r²SCAN+U run on tetragonal NiAlAtO6 [P4_2nm] finished: largest sphere-integrated spin magnetic moment = 1.66 μ_B, relative energy of the lowest-lying non-altermagnetic spin structure (lowest altermagnet taken as zero) = -20 meV per magnetic atom
r2SCAN run on monoclinic zirconium titanium iron arsenide (ZrTi2Fe4As4) [Pm] finished: largest sphere-integrated spin magnetic moment = 2.62 μ_B
r2SCAN run on monoclinic zirconium cobalt germanide (Zr2CoGe2) [C2/m] finished: largest sphere-integrated spin magnetic moment = 1.08 μ_B
r²SCAN+rVV10 run on half-Heusler GdPtBi finished: largest sphere-integrated spin magnetic moment = 7.05 μ_B [measured: ordered moment 7.6 μB (half-Heusler (MgAgAs type), for Gd, 0 K, neutron powder diffraction)]